Computed values

amorphous La2Si2O7, La vacancy, mean over sites / DFT-HSE06 (remark: this method failed its lab check; a learned potential made the glass) / (1-/2-) double acceptor level above the valence band 2.58 eV / (1-/2-) double acceptor level below the conduction band 3.26 eV / (2-/3-) triple acceptor level above the valence band 1.62 eV / (2-/3-) triple acceptor level below the conduction band 4.21 eV / (1-/3-) transition level above the valence band 2.10 eV / (1-/3-) transition level below the conduction band 3.73 eV
Ag2Au3 (P4/m) / DFT-r2SCAN / average Ag Bader charge 0.24 e / average Au Bader charge -0.16 e
Co4Cu5 (I4/mmm) / SevenNet-0 (machine-learned potential) / V/N 11 Å^3/atom
Tl2TiSb2Se6 (C2/m) / r²SCAN+rVV10 shifted to the HSE06 gap / calculated optical absorption onset relative to E_g 0.09 eV / direct absorption onset at α = 10 μm⁻¹ 1.18 eV / direct-transition absorption coefficient α(589 nm) 26 per μm / ideal solar cell efficiency η (thickness L = 0.5 μm, direct absorption) 29.6 %
Li3Sb (110) covered by VB2 (10-12), lattice match 2 / r²SCAN+rVV10 / smallest cross-interface atomic separation 2.24 Å / interface dipole potential step ΔV 0.183 eV
CaAuGa2Al (Imm2) / DFT-r2SCAN / average Ca Bader charge 1.43 e / average Au Bader charge -1.86 e / average Ga Bader charge -0.49 e / average Al Bader charge 1.41 e
Hf2ZrS4Se2 (P3m1) / TASK / directionally averaged hole effective mass (harmonic mean) 0.372 m0
N2TeS2 (C2/m) / r²SCAN+rVV10 and r²SCAN / dimensionless Fröhlich coupling strength for electrons 2.17 / polaronic binding energy of a conduction electron 49 meV / electron effective mass including polaronic renormalisation 0.42 m0 / average energy of the polar longitudinal-optic modes 26 meV
BiCuNpO6 (P-31c) / DFT-r2SCAN / electron mass m* in the basal (ab) plane 5.0 m0
K5InMo4O16 (C2/c) / DFT-r2SCAN / closest Mo–O contact distance 1.72 Å / closest In–O contact distance 2.14 Å / closest K–O contact distance 2.57 Å
LuAG (Lu3Al5O12) / DFT-r2SCAN (remark: without LO-TO splitting) / highest-frequency Γ mode without LO–TO splitting 886 cm⁻¹ [experiment: Lu3Al5O12 (Ia-3d): highest zone-centre phonon 864 cm⁻¹ (polycrystal, doped, 295 K, Raman scattering)]
Cu2CdGeSe4 (Pmn21) / DFT-r2SCAN / bulk-to-shear modulus ratio 2.56 / longitudinal wave velocity 4.13 km s⁻¹ / shear-wave speed c_s 2.09 km s⁻¹ / average acoustic velocity 2.35 km s⁻¹ / T_Debye 245 K / minimum lattice thermal conductivity 0.57 W/mK
PbSi5C6 (P31m) / DFT-HSE06 / calculated VBM–CBM gap 3.0 eV
NbMnSi (Pnma) / DFT-r2SCAN / net spin moment 0.7 μ_B/atom
(La2O3)0.54(Y2O3)0.24(Al2O3)0.22 glass / r²SCAN+rVV10 (remark: a learned potential made the glass) / Cahill minimum lattice thermal conductivity at 300 K 0.81 W/mK / Cahill-Pohl minimum thermal conductivity at high temperature 0.90 W/mK / longitudinal acoustic velocity 4.96 km s⁻¹ / transverse sound velocity v_t 2.49 km s⁻¹
AgCuAl2O4 (P-6m2) / Boltzmann equation in r²SCAN / fraction of the phonon thermal conductivity carried by interband tunneling at 300 K (r2SCAN BTE) 0.59 % / ratio of κ_L in the most conductive direction to that in the least conductive at 300 K (Boltzmann transport, r²SCAN) 1.33 / minimum principal component of κ_ph(300 K) from the BTE at the r²SCAN level 33.94 W/mK / mean fractional phonon linewidth at T = 300 K from r²SCAN Boltzmann transport calculations 1.37 % / average lattice thermal conductivity at 300 K (r2SCAN) 41.5 W/mK
AgBS2 (C2/c) / r²SCAN+rVV10 / effective mass m_n* for electrons 23° away from the a axis 0.59 m0 / electron mass 23° off the ab-plane normal 0.75 m0 / conduction-band effective mass along b 0.76 m0
Y6CoS4 (Cmcm) / DFT-r2SCAN / fractional change in magnetic moment per fractional change in volume 1.14 / bulk modulus B 81.5 GPa
Be2PN3 (Cmc2_1), Be_i / r²SCAN with HSE06 band edges / (2+/0) transition level above the valence band 4.26 eV / (2+/0) transition level below the conduction band 2.07 eV
orthorhombic Bi2Se3, for T = 300 K / r²SCAN+rVV10 / phonon thermal conductivity along b 1.4 W/mK [experiment: Bi2Se3 (R-3m): thermal conductivity 2.39 W/(m K) (in the basal plane, 300 K, less the electrons' part, lattice part)]
ZrMnFe (Pm) / DFT-r2SCAN / average Bader volume of Zr 15.2 Å³ / average Bader volume of Mn 15.6 Å³ / average Bader volume of Fe 15.9 Å³
CsGaH4 (Pnma) / DFT-r2SCAN / mass-specific isochoric heat capacity at 298 K 0.414 J/g·K
RbBiCrCl6 (C2) / r²SCAN+U+rVV10 / volume magnetization μ_0M 0.17 T
Ba5In4Te4S7 (Imm2), for T = 300 K / r²SCAN+rVV10 / lattice thermal conductivity along the a axis within a single 100 nm grain 1.9 W/mK / single-grain lattice thermal conductivity κ_l (b axis, 100 nm grain) 0.57 W/mK / κ_L ∥ c (within one 100 nm grain) 0.78 W/mK
Au (001) on sinoite-structured Si2N2O (010) / r²SCAN+rVV10 (remark: this method failed its lab check) / separation work 1.27 J m⁻² / min(W_sep, 2γ_metal) 1.27 J m⁻² / Young's contact angle 95 degrees
(0001) Ba2P2S6 surface (P-3m1) / r²SCAN+rVV10 / surface energy 0.2 J m⁻²
In2Ga (C2/m) / DFT-r2SCAN / imaginary part of the dielectric constant due to interband transitions at 0.5 eV 98 / imaginary part of the dielectric constant due to interband transitions at 0.75 eV 72 / imaginary part of the dielectric constant due to interband transitions at 1 eV 60 / imaginary part of the dielectric constant due to interband transitions at 1.25 eV 47 / imaginary part of the dielectric constant due to interband transitions at 1.5 eV 37 / imaginary part of the dielectric constant due to interband transitions at 2 eV 20
LiRuF6 (P312), biaxially strained by +2.4% in the (0001) plane / DFT-HSE06 / calculated VBM–CBM gap 3.6 eV
LaIrIn3 (Pnma), Mössbauer hyperfine parameters of 193Ir / DFT-r2SCAN / isomer shift at Ir nuclei with respect to a metallic Ir absorber -0.29 mm/s
Ti4PN2S (P-6m2) / DFT-r2SCAN / EFG V_zz (P) -2.83 ×10²¹ V/m² / η_Q(P) 0.00 / EFG V_zz (N) -0.03 ×10²¹ V/m² / EFG V_zz (S) 3.00 ×10²¹ V/m² / η_Q(S) 0.00 / abs(C_Q) for S 5.03 MHz
InTa3S6 (P6_3/mcm) / DFT-HSE06 / calculated VBM–CBM gap 0.0 eV
CaAg3Al5 (Cmcm) / DFT-r2SCAN / resistivity × MFP, worst axis 31.1 ×10⁻¹⁶ Ω m²